We ran r²SCAN+U on monoclinic Pu₂Cl₃F₂ (C2/m, monoclinic) and found that its atomic volume is 23.6 Å3/atom.
When monoclinic KCu₃O₄ (C2/m, monoclinic) is calculated with r²SCAN, the atomic volume is 16.0 Å3/atom.
We ran PET-OMat-S (machine-learned potential) on orthorhombic Sn₂Hg₆Se₆TeS (Imm2, orthorhombic) and found that its atomic volume is 25.6 Å3/atom.
When orthorhombic YZn₂In (Cmcm, orthorhombic) is calculated with r²SCAN, the atomic volume is 20.2 Å3/atom.
When rhombohedral ordered Ga₀.₄Al₀.₆P (R3m, rhombohedral) (+1.2% uniaxial strain along [11-20]) is calculated with r²SCAN, the atomic volume is 20.5 Å3/atom.
When cubic CdSe (F4̄3m, cubic) is calculated with BLYP, the atomic volume is 31.5 Å3/atom. Measurements on CdSe (P63mc) find a volume of 28.05 Å³/atom (diffraction).
When monoclinic MgIrAs₂Se₆ (P2₁, monoclinic) is calculated with r²SCAN+rVV10, the atomic volume is 21.5 Å3/atom.
We ran PET-OMat-S (machine-learned potential) on Ti3Mn2Fe (P4/mmm) (-3% biaxial strain in the (001) plane) and found that its atomic volume is 12.7 Å3/atom.
When rhombohedral Pr₃Mn₂Sb₃O₁₄ (R3̄m, rhombohedral) is calculated with r²SCAN+U, the atomic volume is 13.2 Å3/atom.
We ran vdW-DF3-opt1 on tetragonal Y₄Ti₄SiGe₃ (I4mm, tetragonal) and found that its atomic volume is 20.2 Å3/atom.
We ran r²SCAN+rVV10 on monoclinic HfSnPt₂Se₈ (P2/m, monoclinic) (-0.75% biaxial strain in the (001) plane) and found that its atomic volume is 23.7 Å3/atom.
When tetragonal KCd₂Sb₂ (I4/mmm, tetragonal) is calculated with r²SCAN+rVV10, the atomic volume is 29.9 Å3/atom.